DFT results

| compound | space group | system | functional | remark | result | measured |
|---|---|---|---|---|---|---|
| melt-quenched amorphous Ta2O5 | - | F_O, average over sites | hybrid DFT (HSE06) | this method failed its lab check; a learned potential made the glass; only 1 of 6 sites gave a value | effective U for charge state 0 -0.04 eV | - |
| Re3Si4 | I4/mmm | at p = 8 GPa | PET-MAD-S 1.6 (machine-learned potential) | without LO-TO splitting | top zone-centre optical mode 442 cm^-1 | - |
| FeGa2F9 | P-3m1 | - | r2SCAN+U | - | NN Ga–F separation 1.88 Å; NN Fe–F separation 1.93 Å | - |
| AlF3 | P4/mbm | - | DFT (r2SCAN) | - | electron Fröhlich coupling constant 3.22; electron polaron stabilization energy 268 meV; electron polaron effective mass 1.1 m₀; effective longitudinal optical phonon frequency 79 meV | - |
| Y2TiSnO7 | Imma | CB electrons | HSE06 + SOC | - | Seebeck coefficient (1e+18 cm⁻³ doping, 300 K) -562 uV/K; Seebeck coefficient (1e+19 cm⁻³ doping, 300 K) -365 uV/K; Seebeck coefficient (1e+20 cm⁻³ doping, 300 K) -180 uV/K; Seebeck coefficient (1e+21 cm⁻³ doping, 300 K) -63 uV/K | - |
| NbO2F | Amm2 | - | hybrid DFT (HSE06) | - | calculated minimum direct band gap 3.57 eV; calculated electronic band gap E_g with SOC included 3.16 eV | NbO2F (alloy, Pm-3m): band gap 3.1 eV (diffuse reflectance), band gap 3.2 eV |
| Mg4Pt2GaGe | P4/mmm | - | DFT (r2SCAN) | - | crystallographic density D_x 7.91 g/cm³; energy above the lowest-energy combination of other phases 175 meV atom⁻¹; cohesive energy (E_coh) 3.61 eV/atom; electronic DOS g(E_F) 0.32 per eV per atom | - |
| Ca3N2 | C2/m | - | DFT (r2SCAN) | - | elastic stiffness constant C11 101 GPa; elastic stiffness constant C12 65.1 GPa; elastic stiffness constant C13 48.0 GPa; elastic stiffness constant C22 140 GPa; elastic stiffness constant C23 33.5 GPa; elastic stiffness constant C33 145 GPa | - |